Simulation summary

We ran r²SCAN on AlB2-type ScB2 in P6/mmm and found that its charge-current spin polarization P<sub>j</sub> (majority spin positive) is 0.0 %, its minimum directional plasma frequency is 5.32 eV, its plasma frequency maximized over polarization directions is 5.69 eV, its ρ × λ is 10.6 10⁻¹⁶ Ω m², its resistivity–mean free path product along the most favorable axis is 10.0 10⁻¹⁶ Ω m² and its ρλ figure of merit along the least favorable axis is 12.1 10⁻¹⁶ Ω m².
We ran HSE on SrHI in P4/nmm, no. 129 and found that its computed VBM–CBM gap is 4.31 eV.
When Cu<sub>2</sub>BaO<sub>3</sub> in Pmma, no. 51 is calculated with r2SCAN+rVV10, the formation energy is -1.52 eV/atom.
We ran HSE on ZrMgSr<sub>2</sub>O<sub>5</sub> in Ima2, no. 46 and found that its computed direct band gap is 4.95 eV.
We ran r²SCAN on LiSiSb in F-43m, no. 216 and found that its formation energy is 0.12 eV/atom.
We ran r²SCAN on Pt<sub>3</sub>Y<sub>5</sub> in P6<sub>3</sub>/mcm, no. 193 and found that its density is 8.94 g/cc, its energy above the lowest-energy combination of other phases is 39 meV per atom, its cohesive energy is 5.75 eV/atom and its DOS at the Fermi level is 0.90 per eV per atom.
When Sc3PtN in P4/mmm is calculated with r²SCAN, the density is 7.02 g/cc, the energy above the lowest-energy combination of other phases is 164 meV per atom, the cohesive energy is 5.85 eV/atom and the DOS at the Fermi level is 0.63 per eV per atom.
We ran r²SCAN on Ru<sub>2</sub>NbTi in P4/mmm, no. 123 and found that its density is 9.42 g/cc, its cohesive energy is 6.45 eV/atom and its DOS at the Fermi level is 0.853 per eV per atom.
We ran r²SCAN on B32 AlLi (-3% axial strain in the [111] direction) (remark: doubtful) and found that its Drude plasma frequency for light polarized in the basal plane is 2.956 eV.
When Co3Zn in Pm-3m is calculated with r²SCAN, the density is 8.80 g/cc, the energy above the lowest-energy combination of other phases is 94 meV per atom, the cohesive energy is 3.85 eV/atom and the DOS at the Fermi level is 0.93 per eV per atom.
When InScN<sub>2</sub> in P-4m2, no. 115 (-1% (001) biaxial strain) is calculated with optB88-vdW, the m<sub>e</sub>* is 0.28 m0.
We ran VASP (PBEsol with hybrid band edges) on MoS2, doped with 10^20.7 cm⁻³ Nb, grown at 1100 °C with anion share 0.6 and found that its log10 of the p-type carrier density in 1/cm³ is 20.70, its acceptor ionization energy is 0.177 eV, its log₁₀ solid solubility (cm⁻³) is 20.47 and its supersaturation in energy terms is 0.244 eV.
We ran PBE+D3 on the (11-20) facet of AlGaN<sub>2</sub> in P3m1, no. 156 (t<sub>film</sub> = 6.3 Å) and found that its computed VBM–CBM gap is 2.26 eV.
When NiPbO<sub>3</sub> in Pnma, no. 62 is calculated with r2SCAN+U, the largest atomic magnetic moment is 1.65 μ_B, the magnetization is 0.00 T and the energy advantage of parallel spin alignment over the best alternative arrangement is -50 meV per magnetic atom.
When Ba<sub>2</sub>PI in R-3m, no. 166 is calculated with LDA (remark: without LO-TO splitting), the top zone-centre optical mode is 211 1/cm.
When an ultrathin sheet of LaLuTe<sub>6</sub> in Amm2, no. 38 (1 monolayer) is calculated with PBE+D3(BJ) (remark: doubtful), the cleavage energy E<sub>cl</sub> is 0.45 J m-2.
We ran GGA-PBE on Cd2InGaO5 in P63/mmc (remark: doubtful: the gap is so narrow that the bands may be inverted) and found that its m<sub>e</sub>* is 0.10 m0.
When an ultrathin sheet of Sb<sub>2</sub>S<sub>3</sub> is calculated with SCAN, the computed VBM–CBM gap is 0.95 eV.
When BaPdP2 in Cmcm is calculated with r²SCAN, the density is 5.52 g/cc, the cohesive energy is 4.17 eV/atom and the DOS at the Fermi level is 0.08 per eV per atom.
We ran PET-OMAD-S (machine-learned potential) on In2Si2O7 in C2/m and found that its compression modulus is 158 GPa.
When LaIrTe in Pnma (no spin) is calculated with r²SCAN, the density is 10.23 g/cc, the cohesive energy is 5.51 eV/atom and the DOS at the Fermi level is 0.183 per eV per atom.
We ran r²SCAN on CuMn<sub>3</sub>CsAs<sub>3</sub> in Pmm2, no. 25 (remark: the magnetic order is undecided) and found that its largest atomic magnetic moment is 3.91 μ_B, its magnetization is 0.26 T, its magnitude of the spin polarisation P at the Fermi energy is 77 % and its energy advantage of parallel spin alignment over the best alternative arrangement is -260.6 meV per magnetic atom.
When Ga<sub>3</sub>CuAs<sub>2</sub>Te<sub>2</sub> in P-4m2, no. 115 is calculated with r2SCAN+rVV10, the density is 5.71 g/cc, the energy above the lowest-energy combination of other phases is 16 meV per atom and the cohesive energy is 3.41 eV/atom.
We ran r²SCAN on Ag<sub>2</sub>Lu in P6<sub>2</sub>22, no. 180 and found that its magnetization M is 0.00 μB per atom.
When BaSb<sub>2</sub>O<sub>6</sub> in P-31m, no. 162 is calculated with a calculation of effective masses (r2SCAN on HSE06's structure, without spin-orbit coupling), the smallest principal effective mass of holes is 3.19 m0, the highest hole effective mass in any crystal direction is 5.47 m0, the separation ΔE between the top valence band and the next lower band at the hole band edge is 0.39 eV, the minimum CB to CB+1 separation ΔE<sub>min</sub> around the CBM is 2.79 eV and the minimum VB1–VB2 splitting over states near the VBM is 0.00 eV.
When Cu2CoMnS4 in I-42m is calculated with r²SCAN, the density is 4.26 g/cc, the energy above the lowest-energy combination of other phases is 48 meV per atom, the cohesive energy is 3.99 eV/atom and the DOS at the Fermi level is 0.47 per eV per atom.
We ran PET-OMAD-S (machine-learned potential) on Cs<sub>2</sub>ClBr in P4/mmm, no. 123 and found that its lowest zone-centre optic mode frequency (negative when imaginary) is 37.60 1/cm.
When rocksalt LaP in Fm-3m, no. 225 (pressure: 2 GPa) is calculated with GGA-PBEsol, the cell volume per atom is 26.1 Å³ per atom. When LaP (Fm-3m) at ambient pressure is measured, the volume is 27.34 Å³/atom (diffraction).
When Al4PAsSb2 in I-42m is calculated with LDA, the computed minimum direct band gap is 0.594 eV.
We ran GGA-PBEsol on B6O in R-3m (+1.6% uniaxial strain along [1-100], other dimensions held) and found that its low-frequency dielectric constant is 6.5.
We ran r2SCAN+rVV10 on CdI2 in R-3m and found that its lowest optical phonon frequency ω<sub>opt</sub>(Γ) is 9 1/cm, its highest phonon frequency at Γ with the non-analytical term correction is 150 1/cm and its minimum principal static dielectric constant ε<sub>s</sub>,min is 5.27.
We ran HSE on UB<sub>2</sub>O<sub>6</sub> in C2, no. 5 and found that its computed VBM–CBM gap is 4.77 eV.